Task: estimate the DFT (PBEsol) result for ordered Mg<sub>0.5</sub>Zn<sub>0.5</sub>O in P3m1 (uniaxially strained by +1.5% along [0001]).
Answer: average volume per atom 11.9 Å^3/atom

Q: What does r2SCAN meta-GGA give for RhPdBe<sub>2</sub> in Cmmm?
A: The average volume per atom is 10.8 Å^3/atom.

Task: estimate the PET-OMAD-S (machine-learned potential) result for ordered Sc<sub>0.5</sub>Al<sub>0.5</sub>N in P3m1.
Answer: average volume per atom 12.3 Å^3/atom

Task: estimate the WC result for RbYS<sub>2</sub> in R-3m.
Answer: average volume per atom 26.6 Å^3/atom
When RbYS2 (R-3m) is measured, the volume is 26.95 Å³/atom (302 K, diffraction).

Q: What does DFT (PBEsol) give for LuBi<sub>2</sub>O<sub>4</sub>Cl in P4/mmm?
A: The average volume per atom is 16.1 Å^3/atom.
When LuBi2O4Cl (P4/mmm) is measured, the volume is 16.18 Å³/atom (diffraction).

Q: What does r2SCAN meta-GGA give for LuNiPH in P4/nmm?
A: The average volume per atom is 12.2 Å^3/atom.

Q: What does r2SCAN meta-GGA give for InCsI2 in P-3m1?
A: The average volume per atom is 50.4 Å^3/atom.

Q: What does r²SCAN+rVV10 give for C2N2Cl4 in P21/c?
A: The average volume per atom is 19.3 Å^3/atom.

Task: estimate the r²SCAN+rVV10 result for NbOCl<sub>2</sub> (niobium oxide dichloride) in C2/m.
Answer: average volume per atom 20.0 Å^3/atom

Task: estimate the r²SCAN+rVV10 result for NaMgCl3 in R3c.
Answer: average volume per atom 21.9 Å^3/atom

Q: What does PET-OMat-S (machine-learned potential) give for RbIn in Fd-3m?
A: The average volume per atom is 37.6 Å^3/atom.

Q: What does r2SCAN meta-GGA give for LiAgCl<sub>2</sub> in P4/mmm?
A: The average volume per atom is 19.9 Å^3/atom.